{"compound": "Ag2Te4O11", "space_group": "P-1", "method": "r²SCAN + SOC", "remark": "The holes are so heavy that they may hop rather than move in bands, which the calculation assumes", "undoped conductivity over relaxation time (best conducting, 900 K) [×10¹⁸ per Ω m s]": 0.00019, "undoped conductivity over relaxation time (second, 900 K) [×10¹⁸ per Ω m s]": 9.6e-05, "undoped conductivity over relaxation time (third, 900 K) [×10¹⁸ per Ω m s]": 5.7e-05}
{"compound": "MnTiGeO6", "space_group": "P4_2nm, #102", "system": "at 300 K", "method": "r²SCAN+U", "cubic forces at classical thermal displacements percent of harmonic": 13, "four phonon percent of heat carrying phonons scattering": 3, "tunnelling percent of conductivity": 4}
{"compound": "RbNa2BO3", "space_group": "Pmmn", "system": "holes", "method": "HSE06 + SOC", "Seebeck coefficient at 600 K (doping 1e+18 per cm³) [μV/K]": 747, "Seebeck coefficient at 600 K (doping 1e+19 per cm³) [μV/K]": 549, "Seebeck coefficient at 600 K (doping 1e+20 per cm³) [μV/K]": 352, "Seebeck coefficient at 600 K (doping 1e+21 per cm³) [μV/K]": 169}
{"compound": "TiMoC2", "space_group": "R3m", "system": "Si substituting for C (site 2 of 2), 3.85% Si", "method": "DFT (r2SCAN)", "lattice constant a [Å]": 3.031, "lattice constant c [Å]": 15.82, "mean distance from the doped site to its 6 nearest neighbours [Å]": 2.304, "change in volume per atom [%]": 2.176}
{"compound": "SrScPd", "space_group": "P4/nmm, #129", "method": "DFT (r2SCAN)", "mean Bader basin volume (Sr) [Å³]": 24.7, "mean Bader basin volume (Sc) [Å³]": 13.7, "mean Bader basin volume (Pd) [Å³]": 45.7}
{"compound": "SiO2", "space_group": "P2_1, #4", "method": "non-SCC DFTB (tight binding)", "volume [Å³/atom]": 14, "measured": "SiO2 (P3221): volume 12.55 Å³/atom (diffraction)"}
{"compound": "YNiGa4", "space_group": "Cmcm, #63", "method": "DFT (r2SCAN)", "resistivity rise at 300 K [% per K]": 0.35, "resistivity at 77 K [μΩ cm]": 3.9, "resistivity of 8nm wire along best of three axes at 300 K [μΩ cm]": 31, "current weighted mean free path at 300 K [nm]": 7.8, "Drude lifetime at 300 K [fs]": 9.7, "electronic thermal conductivity by Wiedemann Franz at 300 K [W/(m K)]": 34}
{"compound": "VZnAlGa", "space_group": "I-4m2, #119", "system": "1 + 1 superlattice", "method": "MS-PBEl", "remark": "doubtful: it includes the strain energy of another functional's geometry", "formation energy [eV/atom]": -0.2}
{"compound": "YVS4", "space_group": "I41/amd", "method": "PET-OMAD-S (machine-learned potential)", "lowest optical phonon at the zone centre (negative if imaginary) [cm⁻¹]": -31.92}
{"compound": "Pb8Cd(BO3)6", "space_group": "R-3, #148", "method": "r²SCAN shifted to the HSE06 gap", "onset of direct absorption at 1 per μm [eV]": 4.13, "calculated onset above band gap [eV]": 0.10, "onset of direct absorption at 10 per μm [eV]": 4.62, "direct absorption at 589 nm [per μm]": 0.00, "efficiency of an ideal solar cell 0.5 μm thick by direct absorption [%]": 0.0}
{"compound": "Ag2Al2TeS3", "space_group": "C2, #5", "method": "DFT (r2SCAN)", "field gradient Vzz (Ag) [×10²¹ V/m²]": 4.67, "field gradient's asymmetry (Ag)": 0.38, "field gradient Vzz (Al) [×10²¹ V/m²]": 0.57, "field gradient's asymmetry (Al)": 0.09, "quadrupole coupling size (Al) [MHz]": 2.01, "highest NQR line (Al) [MHz]": 0.601}
{"compound": "Sr2Pt4InSb3", "space_group": "P-4m2, #115", "method": "DFT (r2SCAN)", "quadrupole coupling size (In) [MHz]": 127, "highest NQR line (In) [MHz]": 21.2}